Simulation summary

FeAu₂ intermetallic (space group C2/m) by DFT-r2SCAN => N(E_F) 0.47 per eV per atom
C₆H₈N₂O₂ (space group P2₁/c), +1% biaxial strain parallel to (010) by r²SCAN+D3(BJ) => cell volume per atom 8.6 Å³ per atom; vs observed: unstrained C6H8N2O2 (P21/c): volume = 9.31 Å³/atom (293 K, diffraction)
K2HgSnS4 (space group C2) by r²SCAN+rVV10 => conduction-band effective mass 0.39 mₑ
Hf₂RuAu₆ intermetallic (space group C2/m) by DFT-r2SCAN => electric field gradient asymmetry η at the hafnium nucleus 0.87, electric field gradient V_zz at Ru -9.64 ×10²¹ V/m², electric field gradient asymmetry η at the ruthenium nucleus 0.68
yttrium cadmium germanide (Y₂CdGe₂) (space group P4/mbm) by DFT-r2SCAN => bulk elastic modulus 80 GPa
V₃Fe₅ intermetallic (space group R32), constrained to the Mn₃Fe₅ lattice by DFT-r2SCAN (remark: doubtful) => calculated E_g 0.00 eV
BaSrY₄Cu₂O₁₀ (space group Pmc2₁) by DFT-r2SCAN => cell volume per atom 13.5 Å³ per atom
barium strontium magnesium antimonide (BaSrMgSb₂) (space group Cmc2₁), negative charge carriers (e⁻) by r²SCAN with spin–orbit coupling (remark: The undoped crystal's own electrons and holes change the coefficient by 10 μV/K or more up to 10¹⁸ per cm³ at 900 K, and the second set's often at heavier doping and lower temperature too. Those values hang on the gap, and on giving electrons and holes the same relaxation time. r2SCAN usually makes a gap too narrow. HSE06 gives these bands a gap of 0.86 eV) => peak relaxation-time-normalized power factor at 900 K with S at least 100 μV K⁻¹ in absolute value 17 ×10¹⁰ W/(m K² s)
barium lead telluride (BaPb₃Te₄) (space group R-3m) by r²SCAN+rVV10 => cell volume per atom 36.4 Å³ per atom
potassium manganese hydride (K₅MnH₈) (space group Cmmm) by r²SCAN shifted to the HSE06 gap => calculated E_onset − E_g 2.08 eV, direct-transition absorption onset at α = 10 × 10⁴ cm⁻¹ 5.71 eV, α_dir(589 nm) 0.00 per μm, ideal solar conversion efficiency of a 0.5 micron thick PV cell without phonon-assisted absorption 1.2 %
CH₂ClF (11-1) surface (space group P2₁) by r²SCAN+rVV10 => E_surf 0.19 J m-2
CsK₂OCl (space group P4/mbm), constrained to the RbK₂OCl lattice by DFT-PBEsol => lowest optical-branch frequency at the BZ center (negative for an imaginary mode) -27.76 cm^-1
hafnium tin sulfide (HfSnS₃) (space group Pnma), point defect Sb_Sn by DFT-HSE06 (remark: further charges may be stable) => ε(+/−) − E_v 1.64 eV, E_c − ε(+/−) 0.03 eV
Ba2Cu2O5 (space group Pbam) by DFT-r2SCAN => magnetisation μ_0M 0.027 T, spin polarization of the density of states at the Fermi level -59 %
lutetium tantalum oxide (LuTaO₄) (space group Cmcm) by HSE06+BSE (remark: doubtful) => ground-state direct-exciton binding energy 0.737 eV, excitation energy of the lowest-lying bright excitonic state 5.333 eV, refractive index n at 589 nm with electron-hole interaction 1.964
KNbS2 (space group P63/mmc) by r²SCANh => enthalpy of formation -1.42 eV atom⁻¹
BaPbCl₂F₂ (space group P4mm) by r²SCAN+rVV10 => shear modulus of elasticity 21 GPa, tensile modulus 56 GPa
potassium rhodium phosphide (KRh₅P₃) (space group P4/nmm) by DFT-r2SCAN => bulk elastic modulus 51 GPa
AcScO2S (space group P4mm) by DFT-r2SCAN => magnitude of the S quadrupole coupling constant 2.97 MHz, max. NQR freq. (S) 1.48 MHz
YZnAl intermetallic (space group Pnma) by DFT-r2SCAN => electric field gradient V_zz at Al 1.72 ×10²¹ V/m², electric field gradient asymmetry η at the aluminum nucleus 0.07, magnitude of the Al quadrupole coupling constant 6.10 MHz, max. NQR freq. (Al) 1.83 MHz
rubidium sodium indium oxide (Rb₂NaInO₃) (space group Cmme) by DFT-r2SCAN => calculated E_g 2.35 eV
Ni₂(TeO₃)Cl₂ (space group P2₁/m) by r²SCAN+U+rVV10 => calculated minimum vertical gap between the valence and conduction bands 2.88 eV, calculated electronic band gap E_g with SOC included 2.74 eV
SmTiO₃Cl (space group C2/m), valence-band holes by r²SCAN with spin–orbit coupling => thermopower at 600 K for a doping level of 1e+18 cm⁻³ 840 uV/K, thermopower at 600 K for a doping level of 1e+19 cm⁻³ 641 uV/K, thermopower at 600 K for a doping level of 1e+20 cm⁻³ 443 uV/K, thermopower at 600 K for a doping level of 1e+21 cm⁻³ 243 uV/K
Mg₄P₆ON₁₂ (space group I-43m) by DFT-r2SCAN => enthalpy of formation -1.08 eV atom⁻¹